Simulation summary

Experimentally, ZnSnAs2 (I-42d) has a volume of 25.04 Å³/atom (diffraction). MACE-MPA-0 (machine-learned potential) predicts that chalcopyrite ZnSnAs₂ has an atomic volume of 26.2 Å3/atom.